Calculated properties

crystal; symmetry; system; functional; remark; result; experimental value
C8H9ClN4O; P-1; -; r²SCAN+rVV10; -; "ΔE_hull 168 meV/atom; cohesive energy per atom 4.85 eV/atom; mass density 1.62 g/cm^3"; -
CaGeTe₂; Pm, monoclinic; -; r²SCAN+rVV10; -; "mass density 5.00 g/cm^3; E_hull (compound itself excluded from the hull) 46 meV/atom; cohesive energy per atom 3.76 eV/atom"; -
antimony selenide; P3̄m1, trigonal; -; HSE06+D3(BJ); -; ΔH_f -0.26 eV/atom; Sb2Se3 (orthorhombic, Pnma): formation enthalpy -127.6 kJ/mol (298 K)
ZrZnGe; P4/nmm; -; r2SCAN; -; "average Bader volume per Zr atom 15.8 Å^3; average Bader volume per Zn atom 14.2 Å^3; average Bader volume per Ge atom 21.6 Å^3"; -
CuMg₂Sc₂ (110) surface; I4/mmm, tetragonal; 9.2 Å thick film; SCAN+rVV10; -; D(E) averaged from about 0.2 eV below to about 0.2 eV above E_F 0.689 states/eV per atom; -
LaMg2PtSi; I4mm; -; r2SCAN; -; "absolute value of eQV_zz/h at the magnesium nucleus 4.51 MHz; position of the highest-frequency peak in the magnesium NQR spectrum 1.34 MHz; Si-site V_zz 0.94 ×10²¹ V/m²; asymmetry parameter η of the Si EFG tensor 0.00"; -
IrCo4Ni2; R3m; -; PBEsol; -; ΔH_f 0.07 eV/atom; -
ZrNbC2; R-3m; (10-14) surface; r2SCAN; -; E_vac − E_F 3.53 eV; -
As₃CdCsO₆; R3, rhombohedral; -; PBEsol; doubtful; hole effective mass (harmonic mean over directions) 1.080 m_0; -
GeSb2Te4; R3m; Sb vacancy, site 3a at 0 0 0.24, in the growth that favours it most; r²SCAN+rVV10 with HSE06 band edges; Its formation energy is below zero at every Fermi level, so either the crystal takes up this defect in bulk, or a competing phase that would limit it isn't listed; formation energy ΔE_f with the Fermi level at the center of the bandgap -1.30 eV; -
Rh₂SbTi; I4/mmm, tetragonal; -; r2SCAN; -; magnetic moment 0.00 μB/atom; -
AuMg₅Zn₂; I4/mcm, tetragonal; -; r2SCAN; -; "absorptive part of the interband relative permittivity at 0.5 eV 186; absorptive part of the interband relative permittivity at 0.75 eV 113; absorptive part of the interband relative permittivity at 1 eV 74; absorptive part of the interband relative permittivity at 1.25 eV 65; absorptive part of the interband relative permittivity at 1.5 eV 32; absorptive part of the interband relative permittivity at 2 eV 12"; -
ZrSnS4; C2/m; neutral Sn interstitial, 36-atom cell, from the pure elements; LDA; doubtful: it includes the strain energy of another functional's geometry; defect formation enthalpy ΔH_f -0.17 eV; -
C18H10Cl2N2O4; P21/c; at 3 GPa; rVV10; -; volume per atom 9.0 Å3/atom; C18H10Cl2N2O4 (P21/c) at ambient pressure: volume 10.73 Å³/atom (300 K, diffraction)
manganese disulfide; P3̄m1, trigonal; 300 K; r²SCAN+rVV10; -; "cutoff frequency for 50% of the phonon heat transport 105 cm-1; cutoff frequency for 90% of the phonon heat transport 172 cm-1"; -
Ba3Cu2O4F2; I4/mmm; -; r²SCAN+U; -; volume per atom 15.7 Å3/atom; -
zinc-blende boron nitride; -; carbon–oxygen defect pair (C(N)–O(N)); r2SCAN; -; relative energy of the most stable configuration found at 3.61 Å separation (q = 0, closest pair set to zero) 0.27 eV; -
C4H4N4O8; P-1; -; r²SCAN+rVV10; -; "m_h* at 21° from [101] 7.9 m_0; m_h* at 19° from [11̄1̄] 19 m_0; m_h* at 13° from [111̄] 25 m_0"; -
In₅Mg; P4/mmm, tetragonal; -; r2SCAN; -; "absorptive part of the interband relative permittivity at 0.5 eV 191; absorptive part of the interband relative permittivity at 0.75 eV 110; absorptive part of the interband relative permittivity at 1 eV 75; absorptive part of the interband relative permittivity at 1.25 eV 44; absorptive part of the interband relative permittivity at 1.5 eV 32; absorptive part of the interband relative permittivity at 2 eV 14"; -
TlLiHgTe2; I-4m2; -; LDA; -; bulk elastic modulus 34 GPa; -
IrSiY; Pnma, orthorhombic; -; r2SCAN; -; D(E_F) 0.33 per eV per atom; -
C18H12F4; P-1; -; HSE06+D3; -; "unit-cell parameter a 6.693 Å; lattice parameter b 7.269 Å; lattice parameter c 7.517 Å; mass density 1.471 g/cm^3; average nearest-neighbor distance ⟨d_NN⟩ 1.165 Å; shortest C–neighbor distance in the first coordination shell 1.079 Å"; a = 6.752, b = 7.414, c = 7.515 Å (single crystal, 183 K, single-crystal X-ray diffraction, on the paper's own axes)
Br₁₈K₂SnTa₆; R3̄, rhombohedral; -; r²SCAN+rVV10; -; "K-site V_zz 0.68 ×10²¹ V/m²; asymmetry parameter η of the K EFG tensor 0.00; absolute value of eQV_zz/h at the potassium nucleus 0.998 MHz; position of the highest-frequency peak in the potassium NQR spectrum 0.499 MHz; Sn-site V_zz 0.21 ×10²¹ V/m²; asymmetry parameter η of the Sn EFG tensor 0.00"; -
SrZn3Sn3; R-3m; -; r2SCAN; -; "real part of the dielectric function at 633 nm -2.9; imaginary relative permittivity (2nk) at 633 nm 22"; -